First-principles data

Cu2SiTe3 in Cc, Si on Cu's site, site 4a at 0.01 0.25 0.5, in the growth that favours it most | r2SCAN+rVV10 with HSE06 band edges | formation energy at the VBM for charge state +3 2.10 eV | formation energy at the VBM for charge state +2 2.09 eV | formation energy at the VBM for charge state +1 1.71 eV | formation energy at the VBM for charge state 0 2.33 eV | formation energy at the VBM for charge state -1 3.02 eV
Y2Zr8O19 in P-4m2 | DFT (r2SCAN) | electron band mass 0.84 m₀
LaFeNiAs2 in I-4m2 | r2SCAN+SOC | μ_orb of Fe (spins ∥ c) 0.054 Bohr magnetons | μ_orb of Ni (spins ∥ c) 0.001 Bohr magnetons | m_orb(Ni) for M ∥ [1 −1 0] 0.006 Bohr magnetons
Cd3HgTe4 in P3m1 | DFT (r2SCAN) | softest optical mode frequency at q = 0 (negative if unstable) 19.84 1/cm | average κ_L at 300 K 1.882 W/mK | lattice contribution to the thermal conductivity normal to the c axis at 300 K 2.005 W/mK | c-axis κ_lat at 300 K 1.636 W/mK | lattice thermal conductivity (κ_xx + κ_yy + κ_zz)/3 at 300 K with one isotope per element 1.896 W/mK
hexagonal cadmium sulfide | r2SCAN+SOC | σ/τ (undoped, 900 K) 0.00022 ×10¹⁸ per Ω m s
InCrVF6 in P312, No. 149 | hybrid DFT (HSE06) | electronic part of the relative permittivity (ε_el) 2.62 | n 1.62 | optical birefringence 0.026 | reflectance R (hν < E_g) 0.056 | electronic dipole polarizability 12.3 Å³ per formula unit
LiSc2NbN4 in Fmm2 | r2SCAN+D3(BJ) | volume per atom 11 A^3/atom
NiPtO3 in R-3, No. 148, at 600 K | r2SCAN+U | lattice thermal conductivity along the a axis 13 W/mK | lattice thermal conductivity along the b axis 13 W/mK | κ_L along c 8.5 W/mK
Hf4PdCuP2 in Pm, No. 6 | DFT (r2SCAN) | DOS(E_F) (with SOC) 0.50 per eV per atom
ordered AgGaSe1.5S0.5 in C2, No. 5, Ga monovacancy (V_{Ga}), in the growth that favours it most | r2SCAN with HSE06 band edges | formation energy at the VBM for charge state +3 1.95 eV | formation energy at the VBM for charge state +2 1.86 eV | formation energy at the VBM for charge state +1 1.89 eV | formation energy at the VBM for charge state 0 2.02 eV | formation energy at the VBM for charge state -1 2.76 eV | formation energy at the VBM for charge state -3 4.92 eV
C28H38Br2Cu2N2P2PtS2 in P-1 | r2SCAN+rVV10 | shear modulus 5.0 GPa | elastic modulus (E) 13.1 GPa | Poisson's ratio 0.30 | density 2.02 g cm⁻³ | incompressibility K 10.0 GPa | universal elastic anisotropy (A_U) 1.7
WRu5 in P-62m, No. 189 | DFT (PBEsol) | elastic constant C33 684.9 GPa | elastic constant C44 199.0 GPa | ν_H 0.254 | aggregate compressional wave velocity V_P 6.632 km/s | aggregate shear-wave velocity V_S 3.810 km/s | elastic-constant Debye temperature T_D 526.5 K
YZn in Pnma, No. 62 | DFT (r2SCAN) | saturation magnetization 0.096 T | spin polarization at the Fermi level 6 %
Fe4Co in I4/m, No. 87 | DFT (r2SCAN) | abs. cross section per particle volume (small sphere in water, 400–700 nm) 15 μm²/μm³ | abs. cross section per particle volume (small sphere in water, 700–1350 nm) 5.8 μm²/μm³
Ba5CrN5 in C2/m, No. 12 | r2SCAN+rVV10 | one-dimensional rms displacement of Ba atoms at 298 K 0.101 angstrom | one-dimensional rms displacement of Cr atoms at 298 K 0.085 angstrom | one-dimensional rms displacement of N atoms at 298 K 0.111 angstrom
Fe2SnCl8 in C2/m, No. 12 | r2SCAN+U+rVV10 | electron effective mass m_e* at 2° from c 4.1 m₀ | m_e* along b 33 m₀
MgZrNi4 in F-43m, No. 216 | DFT (r2SCAN) | unscreened free-carrier plasma energy ħω_p 2.81 eV | lowest plasmon energy 8.56 eV | quasi-static Q_LSPR (−ε_1/ε_2) at 633 nm 0.43 | solar absorptance at zero transmittance 37 % | visible transmittance T_vis at a film thickness of 10 nm 28 % | mean interband ε″ (800–2500 nm) 61
Al7BN8 in Cm, No. 8, N monovacancy (V_{N}), site 2a at 0.42 0 0.67, in the growth that favours it most | r2SCAN with HSE06 band edges | formation energy at the VBM for charge state -3 18.09 eV
C16H11ClOSe in P-1, No. 2 | r2SCAN+rVV10 | DOS effective mass m_d* of the conduction band 8.1 m₀ | effective density of states at the conduction band edge at 300 K 5.8e+20 cm⁻³ | energy separation to the next conduction band 0.23 eV | effective mass (holes) 16 m₀ | effective hole mass for density of states calculations 12 m₀ | VB effective density of states at 300 K 1.1e+21 cm⁻³
CIN in R3m, No. 160 | rVV10 (remark: without LO-TO splitting) | highest phonon wavenumber at q = 0 (without LO–TO splitting) 2142 1/cm [measured: highest zone-centre phonon = 2172 cm⁻¹ (78 K, Raman)]
CuZrGe in I4/mmm | DFT (PBEsol) (remark: doubtful) | free-carrier plasma energy averaged over all directions 4.030 eV | Drude ħω_p (ab-plane component) 4.200 eV | intraband plasma energy for polarisation parallel to the c axis 3.666 eV | ρλ figure of merit for c-axis transport 21.56 10⁻¹⁶ Ω m²
Cu3AgAl3 in P1, No. 1, P1 order with 42% unlike pairs | vdW-DF2 (remark: doubtful: it includes the strain energy of another functional's geometry) | ΔH_f 0.0 eV per atom
Ta4Fe4Si7(110) surface in I4/mmm, No. 139, 2 Si (out of 3 Si) termination above 2 Si, Ta, 2 Fe, 2 Ta, Ta2Si4, 2 Ta, 2 Fe, Ta, 2 Si, 3 Si and 4 Fe | DFT (r2SCAN) | workfunction 5.2 eV
Ag3VF8 in C222, No. 21, neutral interstitial F (F_{i}), 36-atom cell | DFT (PBEsol) | density of electronic states g(E) within roughly 0.4 eV on either side of the Fermi level 0.398 states/eV per atom
TaTi2AlB in P4/mmm, No. 123 | DFT (r2SCAN) | density of electronic states g(E) within roughly 0.2 eV on either side of the Fermi level 0.533 states/eV per atom
thorium oxyselenide in P4/nmm, No. 129, Th monovacancy (V_{Th}), in the growth that favours it most | r2SCAN with HSE06 band edges (remark: further charges may be stable) | E_form (E_F at midgap) 2.30 eV
Pd2AgBi in Fm-3m, No. 225 | DFT (r2SCAN) | transport spin polarization (negative if minority spins dominate) 0.00 % | lowest intraband plasma frequency over all polarization directions 5.92 eV | plasma frequency maximized over polarization directions 5.92 eV | ρλ product 11.9 10⁻¹⁶ Ω m² | ρλ figure of merit along the optimum axis 11.9 10⁻¹⁶ Ω m² | ρ_0λ along the worst transport axis 11.9 10⁻¹⁶ Ω m²
CaMnOSe in Cmc2_1, No. 36 | DFT (r2SCAN) | DOS effective mass m_d* of the conduction band 0.63 m₀ | effective density of states at the conduction band edge at 300 K 1.3e+19 cm⁻³ | splitting between the lowest CB and the next like-spin CB 0.01 eV | effective mass (holes) 2.8 m₀ | effective hole mass for density of states calculations 6.3 m₀ | VB effective density of states at 300 K 4e+20 cm⁻³
CuNi in Pmma, No. 51, on the lattice of CuPt | SevenNet-l3i5 (machine-learned potential) | incompressibility 55 GPa
TiTa3Si2 in Fmm2, No. 42 | hybrid DFT (HSE06) | incompressibility 214 GPa
ordered Mg0.75Hg0.25S in Pmn2_1, No. 31, holes | r2SCAN+SOC | thermopower at 600 K for a doping level of 1e+18 cm⁻³ 746 μV K⁻¹ | thermopower at 600 K for a doping level of 1e+19 cm⁻³ 548 μV K⁻¹ | thermopower at 600 K for a doping level of 1e+20 cm⁻³ 352 μV K⁻¹ | thermopower at 600 K for a doping level of 1e+21 cm⁻³ 170 μV K⁻¹
Pt5Ga in Cmmm, No. 65 | DFT (r2SCAN) | Pt 5d contribution to N(E_F) in states per eV per Pt atom 0.96 | Ga 4s contribution to N(E_F) in states per eV per Ga atom 0.11 | Ga 4p contribution to N(E_F) in states per eV per Ga atom 0.11